Calculated properties

r2SCAN with HSE06 band edges run on Ba2LaSbO6 in R-3, Mn on Sb's site finished: unpaired electron count at charge -1 = 3, unpaired electron count at charge -2 = 4, unpaired electron count at charge -3 = 5
r2SCAN+rVV10 run on monoclinic ZrSe₂Br₂ in C2/m finished: DOS effective mass m*_DOS (holes) = 5.4 m_e, 300 K effective density of valence-band states NV = 3.2e+20 cm⁻³, ΔE(VB1–VB2) = 0.39 eV
HSE run on hexagonal CsHg(NO₃)Cl₂ in P6₃/mmc finished: calculated minimum direct band gap = 4.84 eV, calculated band-gap energy (incl. SOC) = 4.84 eV, calculated direct gap Eg,dir with spin-orbit coupling included = 4.84 eV [experimental value: band gap 3.1 eV]
HSE run on SrPdCuGe2 in I-4m2 finished: lowest Γ-point phonon frequency excluding acoustic modes (imaginary reported as negative) = 46.74 1/cm
PBEsol+DMFT run on tetragonal CrAl in P4/nmm finished: largest lasting magnetic moment of any d shell in the paramagnetic regime = 0.204 Bohr magnetons, max. instantaneous d moment = 1.947 Bohr magnetons, effective mass enhancement = 1.273
r2SCAN+U run on monoclinic Sr₂Co(BO₃)₂ in C2/m finished: Neel temperature = 7.5 K, magnetic transition temperature (MFA) = 22 K, Weiss temperature θW = -21 K
r2SCAN+rVV10 shifted to the HSE06 gap run on tetragonal AcTaS₄ in I4₁/amd finished: calculated optical absorption onset relative to Eg = 0.46 eV, direct absorption edge (α = 10 μm⁻¹) = 3.56 eV, direct optical absorption coefficient α at λ = 589 nm = 0.00 per μm, maximum theoretical PV efficiency for a 0.5-micrometer-thick absorber (direct absorption only) = 2.9 %
r²SCAN run on Co2CrSi in Fm-3m finished: saturation magnetization = 1.07 T, DOS spin polarization at EF = 100 %
HSE run on orthorhombic In₅GaSb₆ in C222 finished: calculated VBM–CBM gap = 0.30 eV
r²SCAN run on tetragonal BaScS₂F in P4/mmm, at 300 K finished: κL along a = 4.3 W/mK, lattice thermal conductivity along the b axis = 4.3 W/mK, lattice part of the thermal conductivity along c = 5.3 W/mK
r²SCAN run on alpha-VIr finished: imaginary dielectric function ε2 (interband only) at 3 eV = 38, imaginary dielectric function ε2 (interband only) at 5 eV = 13
r²SCAN run on monoclinic BaZrGe₂O₇ in C2 finished: mass-specific isochoric heat capacity at 298 K = 0.426 J/(g K)
r²SCAN run on monoclinic Sc₆GaP₂S₃ in C2/m finished: 400–700 nm absorption cross section per volume of a sphere in water in the small-particle limit = 20 μm²/μm³, 700–1350 nm absorption cross section per volume of a sphere in water in the small-particle limit = 9.5 μm²/μm³
r²SCAN run on cubic Li₂Mg₂P₃O₉N in P2₁3 finished: V/N = 11.1 Å³/atom
r²SCAN run on trigonal Cs₃TeO₄I in P3m1 finished: enthalpy of formation = -1.53 eV atom⁻¹
r²SCAN run on trigonal Rb₃Ge₂TaO₈ in P3̄m1 finished: electron effective mass mn* (density of states) = 1.7 m_e, effective conduction band density of states (300 K) = 5.6e+19 cm⁻³, ΔE to next CB = 0.51 eV, hole effective mass = 4.0 m_e, DOS effective mass m*_DOS (holes) = 4.8 m_e, 300 K effective density of valence-band states NV = 2.6e+20 cm⁻³
r2SCAN, of the electrons alone, at long wavelengths run on YVO4 in I41/amd finished: index of refraction = 1.991, birefringence δ = 0.189 [experimental value: refractive index 1.98 (zircon type, at 589 nm, synthetic), size of the birefringence 0.2268 (single crystal, at 589 nm, positive uniaxial)]
r²SCAN run on orthorhombic Pb₄Sn₂Sb₂O₁₃ in Imm2 finished: O 2p electron count per atom (filled states) = 5.0, barycentre of the filled part of the O 2p band referenced to the valence band edge Ev = -2.51 eV
DFT-LDA run on hexagonal La₂Ni₃Ge in P6̄m2, -0.5% biaxial strain in the (0001) plane finished: V/N = 18.8 Å³/atom
r²SCAN run on tetragonal SrIrZnGa₂ in P4/mmm finished: ħω_p (intraband, unscreened) = 2.89 eV, position of the lowest plasmon resonance = 12.82 eV, solar absorptance αs (opaque) = 61 %, daylight transmission at 10 nm thickness = 32 %, hyperbolic window width = 0.00 eV, absorptive part ε2 of the interband dielectric function averaged from 800 to 2500 nm = 6.1
r2SCAN with spin–orbit coupling run on tetragonal CuCd₂GaTe₄ in I4̄2m, p-type carriers (remark: The undoped crystal's own electrons and holes change the coefficient by 10 μV/K or more up to 10¹⁹ per cm³ at 900 K, and the second set's often at heavier doping and lower temperature too. Those values hang on the gap, and on giving electrons and holes the same relaxation time. r2SCAN usually makes a gap too narrow. HSE06 gives these bands a gap of 1.09 eV) finished: thermopower S with 1e+18 carriers/cm³ at room temperature = 459 μV/K, thermopower S with 1e+19 carriers/cm³ at room temperature = 270 μV/K, thermopower S with 1e+20 carriers/cm³ at room temperature = 110 μV/K, thermopower S with 1e+21 carriers/cm³ at room temperature = 31 μV/K
r2SCAN+rVV10 with HSE06 band edges run on R-3m Sb(0001) on I41/a BaAu2O4(110) (remark: this method failed a lab check: a barrier's change between two metals on one substrate) finished: Schottky barrier to the conduction band = 0.52 eV, Schottky barrier to the valence band = 2.48 eV
r2SCAN+rVV10 with HSE06 band edges run on P63/mmc BN(0001) on Cmce Bi2TeO6(111) finished: valence-band edge of BN above that of Bi₂TeO₆ = 1.26 eV, conduction-band edge of BN above that of Bi₂TeO₆ = 3.81 eV
r2SCAN with spin–orbit coupling run on orthorhombic Ba₂CaPd₃O₆ in Fmmm finished: equilibrium electron-hole pair density of the undoped crystal at 900 K = 4.3e+16 cm⁻³